- Ga3P2N (I-4m2, tetragonal): DFT-PBEsol lowest q = 0 optical phonon frequency ν_opt (minus sign if imaginary) 90.17 cm⁻¹, mean κ_lat (T = 300 K) 28.50 W/(m K), phonon thermal conductivity κph in the plane normal to c at 300 K 30.24 W/(m K), orientation-averaged phonon thermal conductivity at 300 K for isotopically pure material 29.33 W/(m K)
- MgCuO2 (P-4m2): MACE-MPA-0 (machine-learned potential) lowest q = 0 optical phonon frequency ν_opt (minus sign if imaginary) 183.2 cm⁻¹
- HfO2 (I41/amd, tetragonal), on the lattice of TiO2: DFT (LDA) lowest q = 0 optical phonon frequency ν_opt (minus sign if imaginary) -195.3 cm⁻¹
- half-Heusler TiPtGe: DFT-PBEsol lowest q = 0 optical phonon frequency ν_opt (minus sign if imaginary) 198.2 cm⁻¹, mean κ_lat (T = 300 K) 27.39 W/(m K), orientation-averaged phonon thermal conductivity at 300 K for isotopically pure material 28.22 W/(m K)
- NaPCO (R3m, rhombohedral): SevenNet-0 (machine-learned potential) lowest q = 0 optical phonon frequency ν_opt (minus sign if imaginary) 48.88 cm⁻¹
- Al2BP3 (P3m1), -2.4% biaxial strain in the (0001) plane: DFT-PBEsol lowest q = 0 optical phonon frequency ν_opt (minus sign if imaginary) 84.51 cm⁻¹, mean κ_lat (T = 300 K) 39.54 W/(m K), phonon thermal conductivity κph in the plane normal to c at 300 K 41.73 W/(m K), κL along the c axis at 300 K 35.17 W/(m K), orientation-averaged phonon thermal conductivity at 300 K for isotopically pure material 39.79 W/(m K)
- RuCoSi2 (P4/mmm): DFT (LDA) lowest q = 0 optical phonon frequency ν_opt (minus sign if imaginary) 132.4 cm⁻¹
- Ruddlesden-Popper Sr2TiO4 (I4/mmm), -3% biaxial strain in the (001) plane: DFT-PBEsol lowest q = 0 optical phonon frequency ν_opt (minus sign if imaginary) 127.9 cm⁻¹
- niccolite (NiAs), +2% biaxial strain in the (10-10) plane, other dimensions held: DFT-PBE lowest q = 0 optical phonon frequency ν_opt (minus sign if imaginary) 110.9 cm⁻¹
- PbSrFeBiO6 (F-43m, cubic): CHGNet 0.3.0 (machine-learned potential) (remark: not the ground state) lowest q = 0 optical phonon frequency ν_opt (minus sign if imaginary) -176.4 cm⁻¹
- CuBiPCl (Pmn21): PW91 lowest q = 0 optical phonon frequency ν_opt (minus sign if imaginary) 37.47 cm⁻¹
- WMoGe (P3m1, trigonal): DFT-PBEsol lowest q = 0 optical phonon frequency ν_opt (minus sign if imaginary) 53.51 cm⁻¹
- Cd2HgS2Se (I-4m2, tetragonal): PET-MAD-S 1.6 (machine-learned potential) lowest q = 0 optical phonon frequency ν_opt (minus sign if imaginary) 28.62 cm⁻¹, mean κ_lat (T = 300 K) 1.203 W/(m K), phonon thermal conductivity κph in the plane normal to c at 300 K 1.407 W/(m K), orientation-averaged phonon thermal conductivity at 300 K for isotopically pure material 1.214 W/(m K)
- Cd4Zn2S5Te (P3m1, trigonal): Stillinger-Weber (force field) lowest q = 0 optical phonon frequency ν_opt (minus sign if imaginary) 40.67 cm⁻¹
- IrCuAl3 (P3m1, trigonal): DFT-r2SCAN lowest q = 0 optical phonon frequency ν_opt (minus sign if imaginary) 144.5 cm⁻¹
- Ta3Ru2Ga (P4/mmm, tetragonal): MACE-MPA-0 (machine-learned potential) lowest q = 0 optical phonon frequency ν_opt (minus sign if imaginary) 61.50 cm⁻¹
- AgNiAl3 (P3m1, trigonal): EAM (force field) lowest q = 0 optical phonon frequency ν_opt (minus sign if imaginary) 81.71 cm⁻¹
- hcp Mg: DFT-PBE lowest q = 0 optical phonon frequency ν_opt (minus sign if imaginary) 158.6 cm⁻¹
- MgZn2Se3 (I-4m2, tetragonal): PET-OMat-S (machine-learned potential) lowest q = 0 optical phonon frequency ν_opt (minus sign if imaginary) 62.81 cm⁻¹, mean κ_lat (T = 300 K) 11.40 W/(m K), phonon thermal conductivity κph in the plane normal to c at 300 K 12.79 W/(m K), orientation-averaged phonon thermal conductivity at 300 K for isotopically pure material 11.89 W/(m K); vs experiment: MgZn2Se3 (alloy, P63mc): thermal conductivity = 2.287 W/(m K) (295 K, photopyroelectric calorimetry)
- 4H-ZnS: Stillinger-Weber (force field) lowest q = 0 optical phonon frequency ν_opt (minus sign if imaginary) 56.66 cm⁻¹
- Li2O (Fm-3m, cubic): DFT-PBEsol lowest q = 0 optical phonon frequency ν_opt (minus sign if imaginary) 450.6 cm⁻¹, mean κ_lat (T = 300 K) 21.29 W/(m K), orientation-averaged phonon thermal conductivity at 300 K for isotopically pure material 22.01 W/(m K)
- YGa2 (P6/mmm, hexagonal), +3.6% biaxial strain in the (0001) plane, other dimensions held: DFT-PBEsol lowest q = 0 optical phonon frequency ν_opt (minus sign if imaginary) 21.90 cm⁻¹
- rutile MgF2: DFT-PBEsol lowest q = 0 optical phonon frequency ν_opt (minus sign if imaginary) 76.03 cm⁻¹, mean κ_lat (T = 300 K) 19.73 W/(m K), phonon thermal conductivity κph in the plane normal to c at 300 K 16.34 W/(m K), κL along the c axis at 300 K 26.51 W/(m K), orientation-averaged phonon thermal conductivity at 300 K for isotopically pure material 19.99 W/(m K); vs experiment: thermal conductivity = 14.7 W/(m K) (ceramic, 300 K, hot pressed), thermal conductivity = 21 W/(m K) (single crystal, in the basal plane), thermal conductivity = 21 W/(m K) (rutile, single crystal, along c, 300 K)
- spinel CdAl2O4 (Fd-3m, cubic): DFT-PBEsol lowest q = 0 optical phonon frequency ν_opt (minus sign if imaginary) 136.5 cm⁻¹, mean κ_lat (T = 300 K) 11.43 W/(m K), orientation-averaged phonon thermal conductivity at 300 K for isotopically pure material 11.56 W/(m K)